DFT results

[r2SCAN] calcium bismuth iridium oxide (Ca₂BiIrO₈) in Cmmm: energy spacing of the two uppermost valence bands = 0.35 eV
[r2SCAN] Co₂IrPt₃ intermetallic in Cmmm: 3d-projected electron count per Co site in the occupied bands = 7.6, occupied Co 3d band centre relative to EF = -2.83 eV, 5d-projected electron count per Ir site in the occupied bands = 8.0, occupied Ir 5d band centre relative to EF = -3.26 eV, 5d-projected electron count per Pt site in the occupied bands = 8.9, occupied Pt 5d band centre relative to EF = -3.90 eV
[r2SCAN+rVV10] SiTeSe in C2/m: ħω_p (intraband, unscreened) = 3.79 eV, lowest principal unscreened plasma frequency = 0.41 eV, lowest plasmon energy = 2.47 eV, width of the transparent region above the plasmon frequency = 0.00 eV, solar absorptivity of the opaque material = 61 %
[PBEsol] cesium praseodymium cadmium selenide (CsPrCdSe₃) in Cmcm, -2% biaxial strain in the (001) plane (remark: doubtful): strain energy Es = 4.391 meV per atom
[r2SCAN] cerium yttrium copper silicide (CeYCu₂Si₂) in P-3m1: 400–700 nm absorption cross section per volume of a sphere in water in the small-particle limit = 21 μm²/μm³, 700–1350 nm absorption cross section per volume of a sphere in water in the small-particle limit = 4.9 μm²/μm³
[PBEsol] orthorhombic perovskite potassium niobate, -0.8% biaxial strain in the (010) plane: lowest optical phonon frequency at Γ (imaginary shown as negative) = 107.8 1/cm, average electronic part of the relative permittivity = 5.555, polarization-averaged long-wavelength refractive index = 2.357; vs experimental value: unstrained KNbO3 (Amm2): electronic permittivity = 4.69, refractive index = 2.2 (single crystal, at 633 nm)
[r2SCAN+U] chromium uranium oxide (Cr₂UO₆) in P-31m: atomic volume = 11.2 Å³/atom; vs experimental value: volume = 11.07 Å³/atom (diffraction)
[r2SCAN with the coupling to phonons] zirconium titanium nitride (Zr₃TiN₄) in R-3m: Sommerfeld coefficient γ (r2SCAN, SOC-corrected where applicable) = 11.92 mJ/(mol K²)
[r2SCAN] hafnium tantalum nitride (HfTaN) in P4/nmm, F in an interstitial position: single-atom fluorine binding energy in the host = 0.67 eV, relaxation volume of one F interstitial = 6.6 Å3, change in total cell magnetisation on addition of one fluorine atom = 0.00 μB
[r2SCAN+U] CsMo2O2(PO4)(P2O7) in P2/c: B/G ratio = 1.45, longitudinal wave velocity = 3.71 km s⁻¹, transverse acoustic velocity = 2.22 km s⁻¹, average acoustic velocity = 2.46 km s⁻¹, characteristic Debye temperature Θ = 296 K, κ_min = 0.74 W/m·K
[r2SCAN] CrMnFe intermetallic in I4mm: ħω_p (intraband, unscreened) = 3.94 eV, lowest principal unscreened plasma frequency = 2.49 eV, lowest plasmon energy = 15.96 eV, solar absorptivity of the opaque material = 44 %, luminous transmittance of a 10 nm thick film = 19 %, spectral extent of optical hyperbolicity = 0.00 eV
[r2SCAN with HSE06 band edges] bismuth ruthenium selenide (BiRuSe) in P2₁/c, substitutional As impurity at the Se site, in the growth that favours it most: defect formation energy at the valence band maximum (q = 0) = 0.77 eV, defect formation energy at the valence band maximum (q = -1) = 0.77 eV
[r2SCAN] calcium copper phosphide (CaCu₄P₂) in P2₁/c, (20-1) slab: surface formation energy = 0.96 J m-2
[PBEsol] BaB₄N₅H in Pnma: atomic volume = 12.8 Å³/atom
[HSE06] LiNbO3-type ZnSnO3 in R3c, +3.6% uniaxial strain along [1-100]: calculated min. direct gap = 2.976 eV, strain energy Es = 10.38 meV per atom, uniaxial stress (tension positive) = 8.252 GPa; vs experimental value: unstrained ZnSnO3 (R3c): band gap = 3.4 eV
[r2SCAN] Mg₄Sb₂O₉ in P-1: hole effective mass at 9° from the b axis = 7.4 m_0, hole effective mass at 9° from the a axis = 14 m_0, effective hole mass along a direction tilted 4° from the normal to the a–b plane = 45 m_0
[HSE06] baddeleyite-type hafnium oxide, O monovacancy (remark: another spin is within 0.1 eV): spin magnetic moment in the -2 charge state = 2 μB
[r2SCAN] ZrFeB4 in Cmmm: largest on-site spin moment (sphere-integrated) = 1.39 μB
[r2SCAN+rVV10] GaCdSbSe in R3m, at 600 K: frequency at 50% cumulative lattice thermal conductivity = 34 1/cm, frequency at 90% cumulative lattice thermal conductivity = 78 1/cm
[r2SCAN] Ba₈Sr₆Ni intermetallic in R-3: average partial charge on barium by Bader partitioning = 0.49 e, average partial charge on strontium by Bader partitioning = -0.34 e, average partial charge on nickel by Bader partitioning = -1.87 e
[r2SCAN] HfTiN in Pmn21: interband imaginary permittivity ε″ at 3 eV = 13, interband imaginary permittivity ε″ at 5 eV = 7.3
[r2SCAN] LuPt₃Be₂ intermetallic in P6/mmm: formation energy per atom = -1.01 eV atom⁻¹
[PBEsol] Y₃TaCo₈ intermetallic in R3m: formation energy per atom = -0.16 eV atom⁻¹
[HSE06] CrP₂F in Cmcm: calculated bandgap energy = 0.00 eV
[GAM] magnesium mercury zinc selenide (MgHg₂ZnSe₄) in R3m: lowest optical phonon frequency at Γ (imaginary shown as negative) = 21.46 1/cm
[LDA] CrPt₃ intermetallic in P6₃/mmc (remark: doubtful: it includes the strain energy of another functional's geometry): formation energy per atom = -0.14 eV atom⁻¹
[r2SCAN] AcRh₂Al₅ intermetallic in Immm: formation energy per atom = -0.82 eV atom⁻¹
[PBEsol] Sc₄Sb₂PS in Cmmm: density of states within about 0.4 eV of the Fermi energy = 0.320 states/eV per atom, Hill shear modulus = 48.65 GPa, Young's modulus E in the Hill approximation = 122.0 GPa, largest normal-mode wavenumber at the simulation cell's Brillouin-zone center = 296.1 1/cm, mixing energy relative to Sc₄Sb₃S and Sc₄P₃S in the Cmmm structure = 91.65 meV per atom, polycrystalline Poisson's ratio ν (Hill average) = 0.254
[r2SCAN with spin–orbit coupling] lithium gallium rhodium oxide (LiGaRh₄O₈) in F-43m (remark: The undoped crystal's own electrons and holes change the coefficient by 10 μV/K or more up to 10¹⁹ per cm³ at 900 K, and the second set's often at heavier doping and lower temperature too. Those values, of which some even have their sign reversed, hang on the gap, and on giving electrons and holes the same relaxation time. r2SCAN usually makes a gap too narrow. HSE06 gives these bands a gap of 2.67 eV; The holes are so heavy that they may hop rather than move in bands, which the calculation assumes): undoped Seebeck coefficient at 900 K = -661 uV/K
[r2SCAN] SrMg₂Au₂In intermetallic in P-3m1: B0 = 51 GPa
[r2SCAN with spin–orbit coupling] calcium magnesium telluride (CaMgTe₂) in R-3m: intrinsic conductivity per unit relaxation time (σ/τ) at T = 900 K = 5e-05 ×10¹⁸ per Ω m s
[Boltzmann equation in r2SCAN] Cs2PbSi in P-42c, temperature: 300: directionally averaged lattice contribution to the thermal conductivity at 300 K (DFT, r2SCAN) = 0.17 W/m·K, κ_lat along the lowest-conductivity axis (T = 300 K, BTE, r²SCAN) = 0.16 W/m·K, max-to-min anisotropy ratio of the phonon thermal conductivity at 300 K from r²SCAN BTE calculations = 1.10, mean fractional phonon linewidth at T = 300 K from r²SCAN Boltzmann transport calculations = 6.03 %, r2SCAN BTE coherent share of κ_lat at 300 K = 52.21 %